orthorhombic YTiO3 was studied in r2SCAN+U, where its volume at 300 K equals 11.77 Å³/atom, its density at 300 K equals 5.22 g/cm³, its static bulk modulus equals 186 GPa, its bulk modulus at 0 K equals 180 GPa, its bulk modulus at 300 K equals 175 GPa and its heat capacity at constant pressure at 300 K equals 100.5 J/(mol K). In experiments on it, the volume is 11.55 Å³/atom (293 K, diffraction) and the bulk modulus is 163 GPa (GdFeO3-type perovskite, isothermal, from high-pressure compression).
Within DFT-r2SCAN, zinc-blende GaAs is found to have a volume at 300 K of 22.90 Å³/atom, a density at 300 K of 5.24 g/cm³, a static bulk modulus of 72 GPa, a bulk modulus at 0 K of 71 GPa, a bulk modulus at 300 K of 70 GPa and a heat capacity at constant pressure at 300 K of 46.6 J/(mol K). When GaAs (F-43m) is measured, the volume is 22.59 Å³/atom (diffraction), the density is 5.32 g/cm³ (semi-insulating), the bulk modulus is 74.7 GPa and the heat capacity is 50.6 J/(mol K) (zincblende, 300 K).
LaMn4Al8 (I4/mmm) was studied in DFT-r2SCAN, where its volume at 300 K equals 16.45 Å³/atom, its density at 300 K equals 4.46 g/cm³, its static bulk modulus equals 84 GPa, its bulk modulus at 0 K equals 82 GPa, its bulk modulus at 300 K equals 79 GPa and its heat capacity at constant pressure at 300 K equals 303 J/(mol K).
Y2SiO5 (P21/c) was studied in DFT-r2SCAN, where its volume at 300 K equals 12.62 Å³/atom, its density at 300 K equals 4.70 g/cm³, its static bulk modulus equals 151 GPa, its bulk modulus at 0 K equals 146 GPa, its bulk modulus at 300 K equals 145 GPa and its heat capacity at constant pressure at 300 K equals 145.6 J/(mol K). Experiment gives Y2SiO5 (C2/c) a volume of 13.32 Å³/atom (diffraction), a density of 4.54 g/cm³ and a bulk modulus of 108 GPa (polycrystal, impulse excitation).
LaCu7O12 (Im-3) was studied in DFT-r2SCAN, where its volume at 300 K equals 9.81 Å³/atom, its density at 300 K equals 6.57 g/cm³, its static bulk modulus equals 202 GPa, its bulk modulus at 0 K equals 195 GPa, its bulk modulus at 300 K equals 192 GPa and its heat capacity at constant pressure at 300 K equals 388 J/(mol K).
Within r2SCAN+rVV10, InAl3Sb4 (P-43m) is found to have a volume at 300 K of 30.61 Å³/atom, a density at 300 K of 4.63 g/cm³, a static bulk modulus of 54 GPa, a bulk modulus at 0 K of 54 GPa, a bulk modulus at 300 K of 53 GPa and a heat capacity at constant pressure at 300 K of 185.6 J/(mol K).
BaGa2B2O7 (Cmcm) was studied in DFT-r2SCAN, where its volume at 300 K equals 12.51 Å³/atom, its density at 300 K equals 4.54 g/cm³, its static bulk modulus equals 86 GPa, its bulk modulus at 0 K equals 84 GPa, its bulk modulus at 300 K equals 83 GPa and its heat capacity at constant pressure at 300 K equals 199 J/(mol K). Experimentally, BaGa2B2O7 (Cmcm) has a volume of 12.36 Å³/atom (diffraction).
Within DFT-r2SCAN, Sr2Zr7O16 (R-3) is found to have a volume at 300 K of 12.89 Å³/atom, a density at 300 K of 5.51 g/cm³, a static bulk modulus of 187 GPa, a bulk modulus at 0 K of 182 GPa, a bulk modulus at 300 K of 180 GPa and a heat capacity at constant pressure at 300 K of 492 J/(mol K).
Within DFT-r2SCAN, Gd3GaO6 (Cmc21) is found to have a volume at 300 K of 14.00 Å³/atom, a density at 300 K of 7.56 g/cm³, a static bulk modulus of 144 GPa, a bulk modulus at 0 K of 141 GPa, a bulk modulus at 300 K of 138 GPa and a heat capacity at constant pressure at 300 K of 204 J/(mol K). When Gd3GaO6 (Cmc21) is measured, the volume is 13.90 Å³/atom (293 K, diffraction).
Within DFT-r2SCAN, MnFe2Sn3 (Cmmm) is found to have a volume at 300 K of 19.02 Å³/atom, a density at 300 K of 7.60 g/cm³, a static bulk modulus of 72 GPa, a bulk modulus at 0 K of 71 GPa, a bulk modulus at 300 K of 67 GPa and a heat capacity at constant pressure at 300 K of 148.2 J/(mol K).
Within DFT-r2SCAN, B4C (Cm) is found to have a volume at 300 K of 7.31 Å³/atom, a density at 300 K of 2.51 g/cm³, a static bulk modulus of 245 GPa, a bulk modulus at 0 K of 237 GPa, a bulk modulus at 300 K of 237 GPa and a heat capacity at constant pressure at 300 K of 52.5 J/(mol K). Experimentally, B4C (R-3m) has a density of 2.52 g/cm³ (pore-free). Experimentally, B4C (rhombohedral, R-3m) has a bulk modulus of 254 GPa (298 K). Experimentally, B4C (trigonal, R-3m) has a heat capacity of 52.51 J/(mol K) (298 K).
Within DFT-r2SCAN, cubic La2O3 is found to have a volume at 300 K of 18.58 Å³/atom, a density at 300 K of 5.82 g/cm³, a static bulk modulus of 119 GPa, a bulk modulus at 0 K of 116 GPa, a bulk modulus at 300 K of 115 GPa and a heat capacity at constant pressure at 300 K of 109.5 J/(mol K). When it is measured, the volume is 18.62 Å³/atom (diffraction) and the density is 5.898 g/cm³ (cubic). When La2O3 (P-3m1) is measured, the bulk modulus is 113 GPa (powder, high-pressure equation of state) and the heat capacity is 108.8 J/(mol K) (298.15 K, evaluated compilation).
Within DFT-r2SCAN, Ti2Ge3Si (C2221) is found to have a volume at 300 K of 15.55 Å³/atom, a density at 300 K of 6.08 g/cm³, a static bulk modulus of 125 GPa, a bulk modulus at 0 K of 122 GPa, a bulk modulus at 300 K of 119 GPa and a heat capacity at constant pressure at 300 K of 141.0 J/(mol K).
Within DFT-r2SCAN, Ta3Sn (Pm-3n) is found to have a volume at 300 K of 18.66 Å³/atom, a density at 300 K of 14.72 g/cm³, a static bulk modulus of 190 GPa, a bulk modulus at 0 K of 189 GPa, a bulk modulus at 300 K of 186 GPa and a heat capacity at constant pressure at 300 K of 100.4 J/(mol K). Experimentally, it has a volume of 18.36 Å³/atom (diffraction).
B31 NiSi was studied in DFT-r2SCAN, where its volume at 300 K equals 12.03 Å³/atom, its density at 300 K equals 5.99 g/cm³, its static bulk modulus equals 178 GPa, its bulk modulus at 0 K equals 174 GPa, its bulk modulus at 300 K equals 172 GPa and its heat capacity at constant pressure at 300 K equals 44.4 J/(mol K). As measured, it has a volume of 12.15 Å³/atom (diffraction), a density of 5.86 g/cm³ (B31 (MnP type)), a bulk modulus of 165 GPa (powder, 300 K, synchrotron X-ray diffraction in a diamond anvil cell) and a heat capacity of 45.63 J/(mol K) (293 K).
antiperovskite Mn4N (Pm-3m) was studied in DFT-r2SCAN, where its volume at 300 K equals 12.67 Å³/atom, its density at 300 K equals 6.13 g/cm³, its static bulk modulus equals 136 GPa, its bulk modulus at 0 K equals 132 GPa, its bulk modulus at 300 K equals 131 GPa and its heat capacity at constant pressure at 300 K equals 109.5 J/(mol K). In experiments on it, the volume is 11.57 Å³/atom (diffraction), the density is 6.76 g/cm³ (X-ray) and the heat capacity is 31.254 cal/(mol K) (298 K).